Calculated properties

r2SCAN+rVV10 gives Ir3AuBi8 (space group R-3) a DOS at EF of 0.62 per eV per atom.
r2SCAN gives ZnAlAsS (space group #160) an elastic shear modulus of 40.2 GPa, a Young's modulus of elasticity of 102 GPa, a Poisson's ratio of 0.27, a theoretical density of 3.89 g/cm³, a bulk modulus −V(∂P/∂V) of 74.4 GPa and an A^U of 0.66.
HSE06 gives O 1s core-level photoemission in β-TaON a BE relative to the VBM of 527.45 eV.
r2SCAN predicts that Ba2Au6GaSi (space group Fm-3m) has a Ba 5d partial density of states at the Fermi level per eV per Ba atom of 0.36, an Au 5d partial density of states at the Fermi level per eV per Au atom of 0.028, a Ga 4s partial density of states at the Fermi level per eV per Ga atom of 0.055, a Ga 4p partial density of states at the Fermi level per eV per Ga atom of 0.19 and a Si 3p partial density of states at the Fermi level per eV per Si atom of 0.16.
r2SCAN+rVV10 gives a tetragonal Pd4Se (100)/ferroelectric orthorhombic ZrO2 (210) stack, coincidence cell 2 a shortest interatomic distance across the interface of 2.08 Å and an interface dipole of 0.344 eV.
r2SCAN+rVV10 predicts that a cubic YZn (110)/cubic Mg3NF3 (100) stack has a shortest interatomic distance across the interface of 2.36 Å and an interface dipole of 1.18 eV.
rVV10 gives tetragonal PbO (-1% uniaxial strain along [100]) a calculated lowest direct bandgap of 1.968 eV. Experiment gives unstrained PbO (P4/nmm) a smallest direct gap of 2.84 eV (300 K, optical absorption).
vdW-DF3-opt2 gives BaSc2Mg (space group #225) an atomic volume of 28.4 A^3/atom.